La2Pd4Au2Ge (#139) | r2SCAN | E_f: -0.72 eV atom⁻¹
LuPt2B (P6222) | r2SCAN | 2p-projected electron count per B site in the occupied bands: 2.6 | E_F-referenced center of mass of the occupied B 2p partial DOS: -4.86 eV
U2Co2Au5Ge4 (#139) | r2SCAN | volume per atom: 18.5 A^3/atom
SrLa2Ir (#166) | r2SCAN | width of the energy range where the principal components of Re ε differ in sign: 0.00 eV | interband ε_2 averaged over 800–2500 nm: 34
NbV2Ga (#123) | r2SCAN | worst-axis ρ_0λ: 40.2 ×10⁻¹⁶ Ω m²
Cu2HgGeS4 (110) on top of SiC2N4 (110) | r2SCAN+rVV10 | work of separation: 0.41 J m-2 | shortest nearest-neighbor distance across the interface: 1.88 Å | interface dipole (ID): 1.03 eV
Y6PtTe2 (#189) | r2SCAN+rVV10 | magnetisation μ_0M: 0.098 T | spin polarization P at the Fermi energy: -12 %
AlAs0.875Sb0.125/In0.375Al0.625P0.9375Sb0.0625 on GaAs(110) | HSE06 with spin–orbit coupling | CBM of the second layer relative to the first layer: 0.021 eV | VBM of the first layer relative to the second layer: 0.289 eV | theoretical bandgap of the first layer: 1.599 eV | theoretical bandgap of the second layer: 1.909 eV
SiS2 (P42/nmc) | r2SCAN+rVV10 | total magnetic moment per atom: 0.00 μB/atom
MgAg5In2 (#139) | r2SCAN | bulk modulus B: 83 GPa
KRhO3 (#148) | r2SCAN | total magnetic moment per atom: 0.00 μB/atom
Ra2La(CO3)3F (#11) | r2SCAN | 5d-projected electron count per La site in the occupied bands: 1.1 | occupied La 5d band center relative to the valence band maximum: -3.93 eV | 4f-projected electron count per La site in the occupied bands: 0.2 | occupied La 4f band center relative to the valence band maximum: -2.50 eV | 2p-projected electron count per C site in the occupied bands: 1.4 | occupied C 2p band center relative to the valence band maximum: -5.93 eV
Hf2Fe2Al (#65) | r2SCAN | Al-site V_zz: -2.53 ×10²¹ V/m² | asymmetry parameter of the electric field gradient at Al: 0.01 | Al quadrupolar coupling magnitude: 8.96 MHz | maximum aluminum nuclear quadrupole resonance (NQR) frequency: 2.69 MHz
β-AlGaO3/β-(AlxGa1−x)2O3 (x = 0.625) heterojunction, strained to β-AlGaO3 (−201) | a dielectric-dependent hybrid with spin–orbit coupling (remark: this method failed a lab check: barrier for holes) | VBM of the first layer relative to the second layer: 0.098 eV
Sc3InP (Pm-3m) | r2SCAN | R(450 nm): 36 % | R(550 nm): 58 % | R(633 nm): 59 % | R(650 nm): 58 %
NbPd5P (#123) | r2SCAN | volume per atom: 15.3 A^3/atom
YZnAsO (P4/nmm), at 300 K | r2SCAN | median mean free path of heat-carrying phonons: 15 nm | median heat-carrier speed: 2.6 km s⁻¹ | median lifetime of heat-carrying phonons: 6.5 ps
W2OsN (#187) | r2SCAN | bulk modulus B: 392 GPa
Ca2HfO4 (#55) | r2SCAN | calcium phonon band centre: 240 cm⁻¹ | hafnium phonon band centre: 155 cm⁻¹ | oxygen phonon band centre: 414 cm⁻¹
OsSbSe (#14) | r2SCAN | electron density-of-states effective mass: 2.3 m0 | effective conduction band density of states (300 K): 8.8e+19 cm⁻³ | energy of the next conduction band above the lowest one: 0.20 eV | effective hole mass: 1.0 m0 | hole density-of-states effective mass: 4.4 m0 | valence band effective density of states N_v at room temperature: 2.3e+20 cm⁻³
CaAuP (#187) | PET-OMat-S (machine-learned potential) | volume per atom: 21.2 A^3/atom; vs observed: CaAuP (P63/mmc): volume 20.47 Å³/atom (diffraction)
Ti4GeC2S (#187) | r2SCAN | bare conduction-electron plasma energy E_p: 3.35 eV | smallest eigenvalue of the unscreened plasma frequency tensor: 2.76 eV | first (lowest) plasmon energy: 20.46 eV | α_s (opaque sample): 46 % | luminous transmittance of a 10 nm thick film: 28 % | width of the energy range where the principal components of Re ε differ in sign: 0.00 eV
Sc2CF2 (#164), V_C center, defect formation energy minimized over growth conditions | r2SCAN+rVV10 with HSE06 band edges (remark: further charges may be stable) | defect formation energy ΔH_D,q (q = +3, E_F = E_V): -2.66 eV | defect formation energy ΔH_D,q (q = +2, E_F = E_V): -2.62 eV | defect formation energy ΔH_D,q (q = +1, E_F = E_V): -0.84 eV
HfTa2Zn3 (#123) | r2SCAN | density of states N(E) averaged over approximately E_F ± 0.2 eV: 0.463 states/eV per atom
Ti9O17 (#2), (010) plane strained biaxially by +2%, remaining dimensions unchanged | r2SCAN+D3(BJ)-ATM | density of states N(E) averaged over approximately E_F ± 0.4 eV: 0.553 states/eV per atom | strain energy per atom: 12.30 meV per atom | mean in-plane stress (negative in compression): 8.822 GPa
Tl2Zr(PO4)2 (#147) | r2SCAN | 6s-projected electron count per Tl site in the occupied bands: 1.9 | occupied Tl 6s band center relative to the valence band maximum: -2.29 eV | 6p-projected electron count per Tl site in the occupied bands: 0.4 | occupied Tl 6p band center relative to the valence band maximum: -2.68 eV | 4d-projected electron count per Zr site in the occupied bands: 1.7 | occupied Zr 4d band center relative to the valence band maximum: -3.95 eV
Bi2CN2O2 (P-3m1) | r2SCAN | conduction-band effective mass: 0.67 m0
K2ZnGeCl6 (#146) | HSE06 | theoretical E_g (direct): 4.893 eV
ScInS3 (#36), S_In center, defect formation energy minimized over growth conditions | r2SCAN+rVV10 with HSE06 band edges | defect formation energy at mid-gap: 1.22 eV
GdTbCu2O4 (#164) | r2SCAN (remark: 4f levels left out) | E_above_hull: 23 meV per atom | theoretical density: 6.68 g cm⁻³ | total magnetization excluding the 4f moments of terbium: 0.00 μB per formula unit
In3SnBr5 (P212121) | r2SCAN+rVV10 | shear modulus: 7.5 GPa | modulus of elasticity in tension: 20.0 GPa | Poisson's ratio σ: 0.34 | theoretical density: 5.06 g cm⁻³ | hydrostatic bulk modulus: 20.8 GPa | Ranganathan–Ostoja-Starzewski anisotropy index: 0.52
Nb3SBr4Cl3 (#156), carriers: electrons | PBEsol, with the gap widened to HSE06's | ε_∞ (scissor-corrected to the HSE06 gap): 5.7 | static relative permittivity ε_r with the bandgap opened to match HSE06: 7.3